Calculated properties

NaSrP (P$\bar{6}$2m, hexagonal)
functional: DD-r²SCANH with spin-orbit coupling
calculated VBM–CBM gap: 2.47 eV

Li$_7$P$_5$ (I$\bar{4}$2m, tetragonal)
functional: LAK
theoretical density: 1.73 g/cc

TlPbPS$_4$ (Pnma, orthorhombic)
functional: r²SCAN+rVV10
net magnetic moment μ: 0.00 Bohr magnetons per atom

Ra$_2$AgReO$_6$ (Fm$\bar{3}$m, cubic)
functional: hybrid DFT (HSE06)
calculated direct gap E$_g$^dir: 2.62 eV

CsHgAlTe$_3$ (C2/m, monoclinic)
functional: r²SCAN+rVV10
theoretical density: 5.47 g/cc
decomposition energy (negative if stable): 56 meV/atom
cohesive energy (E$_{coh}$): 2.79 eV atom⁻¹

CaCu$_3$Co$_4$O$_{12}$ (Im$\bar{3}$, cubic)
functional: a learned potential, quasi-harmonic to first order, on a structure that the potential relaxed and DFT didn't
α$_L$ (directional avg., 300 K, ML potential): 6.8 ×10⁻⁶ K⁻¹
average linear CTE (300–1000 K, MLIP): 9.0 ×10⁻⁶ K⁻¹
average Grüneisen parameter at 300 K from a machine-learning potential: 1.30
thermal pressure coefficient αK_T at 300 K (MLIP): 4.37 MPa/K
a-axis CTE at 300 K (MLIP): 6.8 ×10⁻⁶ K⁻¹
linear thermal expansivity parallel to b at T = 300 K (machine-learned force field): 6.8 ×10⁻⁶ K⁻¹

BaBO$_2$Cl (P2$_1$, monoclinic)
functional: hybrid DFT (HSE06)
calculated VBM–CBM gap: 7.06 eV

FeAlO$_2$(OH)$_2$ (Fdd2, orthorhombic)
functional: r²SCAN+rVV10
ΔE$_f$: -1.97 eV atom⁻¹

TlNbO3 (R3m)
functional: hybrid DFT (HSE06)
calculated VBM–CBM gap: 2.14 eV

Ta$_2$AsP, slab model of the (11$\bar{2}$0) surface, thickness ≈ 10 Å, Bi substituted for the outermost As
functional: hybrid DFT (HSE06)
remark: doubtful: the step to a band edge, which was taken from another method's bands, may not hold here
E$_{vac}$ − E$_{CBM}$: 4.14 eV

MnLu3C4 (Immm, orthorhombic)
functional: DFT (r2SCAN)
theoretical density: 10.21 g/cc
decomposition energy (negative if stable): 24 meV/atom
cohesive energy (E$_{coh}$): 6.27 eV atom⁻¹
Fermi-level density of states: 0.25 per eV per atom

bismuth oxyselenide (Bi$_2$O$_2$Se) (I4/mmm, tetragonal)
functional: hybrid DFT (HSE06)
calculated minimum vertical band gap: 2.053 eV

ThAgPO (P4/nmm, tetragonal)
functional: DFT (r2SCAN)
volume: 17.4 Å³ per atom

KAu$_3$S$_2$ (P$\bar{3}$m1, trigonal)
functional: r²SCAN, of the electrons alone
refractive index: 2.395
linear birefringence: 0.501

NiMn$_2$Cl$_6$ (P$\bar{1}$, triclinic)
functional: r²SCAN+U+rVV10
largest atomic magnetic moment: 4.46 Bohr magnetons
J$_s$: 0.61 T
energy by which FM order is favored over the best competing order: -23 meV per magnetic atom

lithium thiocyanate (LiSCN) (Pmmn, orthorhombic)
functional: r²SCAN+rVV10
net magnetic moment μ: 0.00 Bohr magnetons per atom

K2ZnGe3 (P6/mmm), no spin
functional: DFT (r2SCAN)
K$_0$: 34 GPa

K3ScBi2 (Ibam)
functional: hybrid DFT (HSE06)
calculated direct gap E$_g$^dir: 1.11 eV

zirconium trialuminide (ZrAl$_3$) (Pm$\bar{3}$m, cubic), using the ZrIr$_3$ cell parameters
functional: DFT-PBEsol
Debye temperature from elastic constants: 616.7 K
experimental value: unstrained ZrAl3 (I4/mmm): Debye temperature 575 K (from elastic constants, from measured room-temperature elastic constants)

BaPbTi2O6 (Pmm2)
functional: DFT (r2SCAN)
volume: 13.0 Å³ per atom

Li$_2$IrIn (F$\bar{4}$3m, cubic)
functional: anisotropic Eliashberg theory in PBEsol
critical temperature within the anisotropic Migdal–Eliashberg formalism: 0.0 K

zinc-blende AlAs (F-43m), +1.5% biaxial strain in the (110) plane
functional: r²SCAN+D3(BJ)
volume: 23.0 Å³ per atom
experimental value: unstrained AlAs (F-43m): volume 22.67 Å³/atom (diffraction)

tin dioxide (SnO$_2$) (C2, monoclinic), (001) in-plane biaxial strain of -1%
functional: rigid-ion Morse (force field)
strain energy per atom: 0.771 meV/atom
half-trace of the in-plane stress tensor (compression negative): -0.393 GPa

Ga2AlN3 (Cmc21)
functional: hybrid DFT (HSE06)
calculated VBM–CBM gap: 4.02 eV
experimental value: Ga2AlN3 (alloy, P63mc): band gap 4.09 eV (film, photoluminescence peak)